Calculated properties

The selenium vacancy (V(Se)) in CdCu2SiSeS3 (space group Cm) (growth conditions giving the lowest defect formation energy) was studied in r²SCAN with HSE06 band edges, where its defect formation enthalpy with the Fermi energy at midgap equals 1.79 eV. Within r²SCAN+rVV10, C8H6FNO (space group P21) is found to have a K0 of 14 GPa. ordered Mg0.5Hg0.5O (space group Pmmn) was studied in BEEF-vdW, where its cell volume per atom equals 13 Å³ per atom. Within LDA, roquesite (InCuS2) is found to have a softest optical mode frequency at q = 0 (negative if unstable) of 75.77 cm^-1. Within r²SCAN, Nb8RaO14 (space group Pbam) is found to have a calculated density of 6.84 g/cm³, an E_compound − E_competing phases of 7 meV/atom and an atomization energy per atom of 6.79 eV atom⁻¹. La2Cu2Zn3 (space group C2/m) was studied in r²SCAN, where its La 5d projected DOS at the Fermi level (states/eV per La atom) equals 1.25, its La 4f projected DOS at the Fermi level (states/eV per La atom) equals 0.12, its Cu 3d projected DOS at the Fermi level (states/eV per Cu atom) equals 0.081 and its Zn 3d projected DOS at the Fermi level (states/eV per Zn atom) equals 0.009. Within r²SCAN, Pt2Mo (space group Immm) is found to have a lattice parameter a of 2.757 Å, a b lattice parameter of 3.957 Å, a c lattice constant of 8.307 Å, a calculated density of 17.81 g/cm³, a mean nearest-neighbour (NN) spacing of 2.728 Å and a d_min(Mo–first shell) of 2.757 Å. Experimentally, it has a = 2.748, b = 3.915, c = 8.238 Å (diffraction, on the paper's own axes). Within r²SCAN, InZr3N (space group Pm-3m) is found to have a softest optical mode frequency at q = 0 (negative if unstable) of 103.6 cm^-1. Within r²SCAN, Pd2NiSr2 (space group Immm) is found to have a formation energy from the elements of -0.4 eV atom⁻¹. In3ZnAu2Ca2 (space group Cm) was studied in r²SCAN, where its electronic density of states at the Fermi level N(EF) equals 0.36 per eV per atom. Within r²SCAN, Al2Ca3As4 (space group C2/c) (+1.2% biaxial strain parallel to (010)) is found to have a cell volume per atom of 25 Å³ per atom. Electrons in Ag2Al2Te3Se (space group C2) was studied in HSE06 with spin–orbit coupling, where its (S²σ/τ)_max at T = 600 K subject to abs(S) ≥ 100 μV/K equals 4.2 ×10¹⁰ W/(m K² s) and its (S²σ/τ)_max at T = 900 K subject to abs(S) ≥ 100 μV/K equals 8.7 ×10¹⁰ W/(m K² s). Within r²SCAN, Al2AgPd2Sc (space group P-3m1) is found to have a nearest-neighbour Pd–Al distance of 2.55 Å, a nearest-neighbour Ag–Al distance of 2.81 Å and a nearest-neighbour Sc–Ag distance of 2.93 Å. Within r²SCAN, Pt2PdB (space group Cmcm) is found to have a K0 of 229 GPa. NbAlPb2O6 (space group Fm-3m) was studied in GGA-PBEsol, where its electron effective mass m* equals 0.56 m_0. Within r²SCAN+rVV10 with HSE06 band edges, interstitial Rb in RbPaS3 (space group Pm-3m) (remark: further charges may be stable) is found to have a zero-phonon line for hole capture in charge state 0 of 1.72 eV, a lattice reorganization energy λ (h⁺ capture, initial q = 0) of 0.38 eV, a mean phonon energy Eph for capture of a hole by the 0 charge state of 49 meV, a lower limit on the Huang–Rhys factor for hole capture by a center of charge 0 of 7.7, a classical activation energy for non-radiative capture of a hole by the defect with charge 0 of 1.21 eV and a luminescence band maximum for radiative capture of a hole by the defect with charge 0 of 1.35 eV. Within r²SCAN with HSE06 band edges, interstitial H in RuSbS (space group P21/c) (in the growth that favours it most) is found to have a defect formation enthalpy with the Fermi energy at midgap of 1.51 eV. Within r²SCAN+rVV10, BeK2Se2 (space group Ibam) is found to have a hull distance of 0.0 meV/atom, an atomization energy per atom of 3.47 eV atom⁻¹ and a calculated density of 3.11 g/cm³. Within r²SCAN with the coupling to phonons, Ag3Li13 (space group Amm2) is found to have a r2SCAN electronic specific heat coefficient γ, including any spin-orbit correction of 20.87 mJ/(mol K²). Within r²SCAN+rVV10, C12H23PSe (space group P-1) is found to have an average Bader volume of C of 8.7 Å³, an average Bader volume of H of 6.7 Å³, an average Bader volume of P of 8.9 Å³ and an average Bader volume of Se of 37.6 Å³. CuZnHf4 (space group P4/mmm) was studied in SevenNet-0 (machine-learned potential), where its softest optical mode frequency at q = 0 (negative if unstable) equals 48.35 cm^-1. Sn4PdRh3Sr2 (space group P-4m2) was studied in r²SCAN, where its average Bader charge of Sr equals 1.42 e, its average Bader charge of Rh equals -1.01 e, its average Bader charge of Pd equals -0.74 e and its average Bader charge of Sn equals 0.23 e. FeMnZr (space group Cmcm) was studied in r²SCAN, where its cell volume per atom equals 16 Å³ per atom. Within r²SCAN, Au2DySi2 (space group I4/mmm) is found to have a ηQ(Si) of 0.00.